According to DFT-r2SCAN, VTaC₂ [P-6m2] has a direction-averaged ρλ of 7.034 10⁻¹⁶ Ω m², a ρ0λ within the basal plane of 5.625 10⁻¹⁶ Ω m², a ρ0λ along c of 14.09 10⁻¹⁶ Ω m², a VRH Poisson's ratio of 0.326, a longitudinal acoustic velocity (polycrystalline average) of 6.638 km s⁻¹ and a transverse sound velocity vt of the polycrystalline aggregate of 3.373 km s⁻¹.
At the DFT-r2SCAN level, Al₄Pt₁₅Np [P4/mmm] shows a density of 17.70 g/cc, an energy above the lowest-energy combination of other phases of 33 meV/atom and an E_coh per atom of 5.93 eV per atom.
At the DFT-r2SCAN level, Cd₂Pd₃TiH [P4/mmm] shows a heat of formation of -0.46 eV per atom.
According to DFT-r2SCAN, Ni2CoWO6 [R3] has a density of 7.39 g/cc, an energy above the lowest-energy combination of other phases of 69 meV/atom and an E_coh per atom of 5.50 eV per atom.
At the r2SCAN+U+rVV10 level, CrFe₂Br₆ [P2₁/c] shows a density of 4.64 g/cc and an energy above the lowest-energy combination of other phases of 17 meV/atom.
According to r2SCAN+rVV10, Cs5Nb2S4Br9 [Immm] has a magnetic moment of 0.00 μB/atom.
At the PET-OMat-S (machine-learned potential) level, SnSrGe [P-6m2] (remark: without LO-TO splitting) shows a highest-frequency Γ mode without LO–TO splitting of 165 cm⁻¹.
At the DFT-PBEsol level, monteponite (cadmium monoxide) (4 GPa) (remark: without LO-TO splitting) shows a highest-frequency Γ mode without LO–TO splitting of 282 cm⁻¹. In experiments on CdO (rocksalt, Fm-3m) at ambient pressure, the highest zone-centre phonon is 262 cm⁻¹ (infrared measurements).
According to DFT-r2SCAN, Lu2Co11Ni6 [R-3m] has a largest site-resolved magnetic moment of 1.92 Bohr magnetons, a magnetisation μ0M of 1.09 T, a spin polarization ratio at the Fermi energy (absolute value) of 50 % and an energy of the lowest non-ferromagnetic order relative to the ferromagnetic state of 91 meV per magnetic atom.
At the DFT-r2SCAN level, PdLi₂P [F-43m] shows a density of 5.00 g/cc, an energy above the lowest-energy combination of other phases of 55 meV/atom, an E_coh per atom of 3.34 eV per atom and a density of states at the Fermi level of 0.34 per eV per atom.
At the DFT-r2SCAN level, NbNi₃Li₄O₈ [R-3m] shows a calculated energy band gap of 0.00 eV.
At the PBE+D3(BJ) level, an ultrathin sheet of TiHf₂S₆ [C2/m] (thickness 1 layer) shows a cleavage energy Ecl of 0.43 J m-2.
At the DFT-PBEsol level, Sn₂GeSeTe₂ [P3m1] shows a polycrystalline shear modulus in the Voigt-Reuss-Hill approximation of 28.93 GPa, a VRH-averaged elastic modulus E of 71.11 GPa, an elastic tensor component C11 of 91.49 GPa, an elastic tensor component C12 of 22.00 GPa and an elastic tensor component C13 of 29.88 GPa.
At the HSE06@PBE level, Zn₂CdTe₃ [I-4m2] shows a calculated energy band gap of 1.86 eV.
According to DFT (LDA), a sheet of WSSe [Cm] (2 layers) has a cleavage energy Ecl of 0.28 J m-2.
At the DFT-PBE level, TKP [Pmmn] shows a magnetic moment of 0.00 μB/atom.